Experiment gives unstrained C7H11NO5 (P-1) a volume of 9.05 Å³/atom (295 K, diffraction). We ran rVV10 on C7H11NO5 (P-1) (uniaxially strained by +1% along [010]) and found that its atomic volume is 9 Å³ per atom. When interstitial Zn in ZnTa2O6 (P42/mnm) (in the growth that favours it most) is calculated with r²SCAN with HSE06 band edges (remark: further charges may be stable), the E_form (E_F at midgap) is -0.49 eV. When K2CeUTe4 (P2/m) is calculated with hybrid DFT (HSE06), the calculated smallest direct gap is 1.11 eV. When ZrTa2Ru4Ga (C2/m) is calculated with DFT (r2SCAN), the atomic volume is 15 Å³ per atom. We ran r²SCAN + spin-orbit coupling on conduction-band electrons in InAl2N3 (Cmc21) and found that its S at carrier concentration 1e+18 cm⁻³ and T = 900 K is -474 μV K⁻¹, its S at carrier concentration 1e+19 cm⁻³ and T = 900 K is -280 μV K⁻¹ and its S at carrier concentration 1e+20 cm⁻³ and T = 900 K is -114 μV K⁻¹. When AlP(110) on a trigonal Si3N4(10-10) substrate is calculated with r²SCAN+rVV10 with HSE06 band edges, the band offset VBM(film) − VBM(substrate) is 1.30 eV and the band offset CBM(film) − CBM(substrate) is -2.58 eV. We ran r²SCAN+rVV10 on C16H19OP (Pc) and found that its distance to the convex hull is 111 meV/atom, its crystal binding energy relative to isolated atoms is 4.85 eV/atom and its volumetric mass density is 1.28 g cm⁻³. We ran DD-RSH-CAM on a vacancy on the Te sublattice in ordered ZnTe0.5Se0.5 (P3m1) (remark: further charges may be stable) and found that its charge-state transition level (2+/0) referenced to the VBM is 0.62 eV and its charge-state transition level (2+/0) under the CBM is 1.35 eV. When CaLa5Bi6 (C2/m) is calculated with r²SCAN+rVV10 (remark: metallic, and in good metals electrons carry most of the heat), the B/G is 2.15, the longitudinal sound velocity v_L is 3.24 km s⁻¹, the sound velocity v_T (shear mode) is 1.74 km s⁻¹, the average speed of sound is 1.94 km s⁻¹, the Debye temperature is 175 K and the minimum lattice thermal conductivity κ_min is 0.34 W/(m·K). We ran MS-B86bl on HfTi2PdNi3P4 (Pm) (at 6 GPa) and found that its electronic DOS in a window of about ±0.4 eV centered on the Fermi energy is 0.329 states/eV per atom. When Sc2Au (P-62m) is calculated with DFT (r2SCAN), the unscreened Drude plasma frequency ħω_p is 1.97 eV, the minimum Drude plasma frequency over polarization directions is 1.85 eV, the lowest bulk plasmon energy is 12.83 eV, the LSPR quality factor −ε′/ε″ (λ = 633 nm) is 0.27, the solar absorptance of an opaque sample is 48 % and the visible light transmittance of a 10 nm film is 39 %. When Ra2PbHfO6 (Fm-3m) is calculated with DFT (r2SCAN), the distance to the convex hull is 0.0 meV/atom, the crystal binding energy relative to isolated atoms is 5.63 eV/atom, the volumetric mass density is 9.96 g cm⁻³ and the energy of formation including the spin-orbit interaction is -2.690 eV/atom. When Eu2NiMnO6 double perovskite is calculated with r²SCAN+U, the magnetisation μ_0M is 1.78 T. We ran r²SCAN+rVV10 on C8H14CuO12 (P21) and found that its single-crystal elastic constant C46 is 2.0 GPa. When p-type carriers in Zn3InAlO6 (R3m) is calculated with r²SCAN + spin-orbit coupling, the maximum S²σ/τ at room temperature is 7.4 ×10¹⁰ W/(m K² s), the maximum S²σ/τ at 600 K is 14 ×10¹⁰ W/(m K² s) and the maximum S²σ/τ at 900 K is 22 ×10¹⁰ W/(m K² s). When WTiMo2Te8 (Pmm2) is calculated with PBEsol+DMFT, the maximum long-time d-shell magnetic moment in the paramagnetic phase is 0.308 μ_B, the largest instantaneous d-shell magnetic moment is 1.830 μ_B and the quasi-particle mass in units of the bare band mass is 1.156.